Computed values

Fe2SrOSe2 (space group Pmmn, orthorhombic)
functional: r²SCAN
ρ: 5.03 g cm⁻³
signed distance to the hull of all other phases (positive above): 32 meV atom⁻¹
E_coh: 4.55 eV per atom

In2AlP2As (space group I-4m2, tetragonal)
functional: LDA
directional harmonic mean hole mass ⟨1/mh*⟩⁻¹: 0.161 m_e

Lu3Pd3Sb2As (space group P-62m)
functional: a learned potential, quasi-harmonic to first order, on a structure that the potential relaxed and DFT didn't
orientationally averaged coefficient of linear thermal expansion α at 300 K from a machine-learned interatomic potential: 14.3 ppm/K
mean αL (ML potential, 300–1000 K): 14.5 ppm/K
thermodynamic Grüneisen parameter at 300 K computed with a machine-learned interatomic potential: 2.33
thermal pressure coefficient at 300 K from a machine-learning potential: 4.68 MPa/K
αa(300 K) from a machine-learned interatomic potential: 15.0 ppm/K
linear thermal expansivity parallel to b at T = 300 K (machine-learned force field): 15.0 ppm/K

zincblende GaN, neutral point defect V_Ga, 32-atom host supercell
functional: HSE06@PBE
theoretical largest eigenvalue gap in the neighborhood of the Fermi level: 1.089 eV
theoretical highest occupied to lowest unoccupied eigenvalue gap: 0.833 eV
net spin magnetic moment per cell: 3 μB
maximum spin magnetic moment on a single atom: 0.228 μB
experiment: undoped GaN (zincblende, F-43m): band gap 3.3 eV (0 K, direct)

WSnCu6Se8 (space group F-43m, cubic)
functional: HSE06
theoretical minimum direct band gap: 1.06 eV

Li2MoO3(OH)2 (space group Cc)
functional: r2SCAN+rVV10
cell volume per atom: 9.0 Å^3/atom

ZrPbBa2O6 (space group P4/mbm, tetragonal)
functional: r²SCAN
ΔHf: -2.76 eV per atom

MoFe2Li2O5 (space group P2_1, monoclinic)
functional: r2SCAN+U
ρ: 5.12 g cm⁻³
signed distance to the hull of all other phases (positive above): 32 meV atom⁻¹

Nb4CN3 (space group P4/mmm, tetragonal)
functional: r²SCAN
elastic tensor component C33: 677.8 GPa
elastic tensor component C44: 107.5 GPa
isotropic Poisson ratio (VRH): 0.284
aggregate compressional wave velocity VP: 8.097 km s⁻¹
speed of sound (shear waves, polycrystal): 4.447 km s⁻¹
ΘD (elastic): 666.3 K

HgCd3S4 (space group Cm, monoclinic)
functional: PBE
cell volume per atom: 26.5 Å^3/atom

La2FeO2S2 (space group Ibam), u: 6.5, double counting: following, kelvin: 600
functional: PBEsol+DMFT at 600 K with U = 6.5 eV, paramagnetic
Eg (DMFT, paramagnetic): 0.9 eV
max. long-lived local moment mz (DMFT, PM phase): 3.7 μB
maximum root-mean-square z component of the instantaneous local moment in DMFT: 3.71 μB

TaHfC2 (space group P4/mmm, tetragonal)
functional: r²SCAN
lowest zone-center optical phonon frequency (negative if imaginary): 160.5 cm^-1
basal-plane ρe-ph at 300 K: 20.64 μΩ-cm
300 K lattice-scattering resistivity along c: 14.58 μΩ-cm
dimensionless electron–phonon coupling λel-ph: 0.668
electron mean free path at 300 K: 6.000 nm

ScHSe (space group P-6m2, hexagonal)
functional: r2SCAN+rVV10
ρ: 5.03 g cm⁻³
signed distance to the hull of all other phases (positive above): -74 meV atom⁻¹
E_coh: 4.54 eV per atom

InAgTe2 (space group P-3m1, trigonal)
functional: r²SCAN
theoretical bandgap: 0.00 eV
experiment: InAgTe2 (I-42d): band gap 1.03 eV

NaGaTeS (space group Cc)
functional: r2SCAN+rVV10
min. optical phonon freq.: 65 cm^-1
highest Γ-point phonon frequency including LO–TO splitting: 362 cm^-1
frequency of Na vibrating in phase with its periodic images: 132 cm^-1

USbTe (space group P4/nmm)
functional: PBE
ρ: 9.49 g cm⁻³
signed distance to the hull of all other phases (positive above): -84 meV atom⁻¹
E_coh: 4.35 eV per atom
DOS(EF): 1.45 per eV per atom

Sc4HfZrSi2O14 (space group Cm)
functional: HSEsol
theoretical bandgap: 6.54 eV

AlB2-type NbB2 (space group P6/mmm)
functional: r²SCAN
ρ0λ within the basal plane: 6.061 10⁻¹⁶ Ω m²
ρλ along the c-axis: 5.839 10⁻¹⁶ Ω m²

SrCdZnAs2 (space group P3m1)
functional: r2SCAN+D4
lowest zone-center optical phonon frequency (negative if imaginary): 62.94 cm^-1

Pt2CuIn (space group P4/mmm), on the lattice of Pt2CuAl
functional: MACE-MPA-0 (machine-learned potential)
lowest zone-center optical phonon frequency (negative if imaginary): 99.83 cm^-1

FeCuCl4 (space group C2/m, monoclinic), atomically thin sheet, 2 layers thick
functional: LDA
work function φ: 6.21 eV

MnNdLiGe2 (space group I-4m2, tetragonal)
functional: r²SCAN
ρ: 6.12 g cm⁻³
signed distance to the hull of all other phases (positive above): 8 meV atom⁻¹
DOS(EF): 0.45 per eV per atom

D022 Al3Ta
functional: EAM (force field)
lowest zone-center optical phonon frequency (negative if imaginary): 111.5 cm^-1

TlRbI4 (space group I4mm, tetragonal)
functional: r2SCAN, of the electrons alone, at long wavelengths
n_max − n_min: 1.049

Ni12EuB6 (space group R-3m, rhombohedral)
functional: r²SCAN
ρ: 8.03 g cm⁻³
signed distance to the hull of all other phases (positive above): -65 meV atom⁻¹
E_coh: 5.38 eV per atom
DOS(EF): 0.54 per eV per atom
experiment: density 7.84 g/cm³ (SrNi12B6 type, calculated from unit cell, X-ray diffraction)

TiSiC2 (space group R3m, rhombohedral)
functional: PBEsol
cell volume per atom: 11.6 Å^3/atom

YPd3H (space group Pm-3m)
functional: r²SCAN
ρ: 9.58 g cm⁻³
signed distance to the hull of all other phases (positive above): 62 meV atom⁻¹
E_coh: 4.45 eV per atom
DOS(EF): 0.24 per eV per atom

rocksalt LiI, -1% [001] uniaxial strain
functional: PBE
lowest zone-center optical phonon frequency (negative if imaginary): 97.14 cm^-1

AgYS2 (space group I4_1md, tetragonal)
functional: r²SCAN
high-frequency relative permittivity: 6.84
min. optical phonon freq.: 7 cm^-1
highest Γ-point phonon frequency including LO–TO splitting: 345 cm^-1
frequency of Ag vibrating in phase with its periodic images: 48 cm^-1

In3Ca4Ge4 (space group C2/m, monoclinic)
functional: r2SCAN, for the best-conducting or the mean polarisation
lowest plasmon energy for the most conductive or the average polarisation: 12.84 eV

MoLi2F5 (space group C2/m, monoclinic)
functional: r²SCAN
ρ: 3.47 g cm⁻³
signed distance to the hull of all other phases (positive above): 39 meV atom⁻¹
E_coh: 4.49 eV per atom

NaCsH2S2 (space group I4/m, tetragonal)
functional: HSE06
theoretical minimum direct band gap: 4.52 eV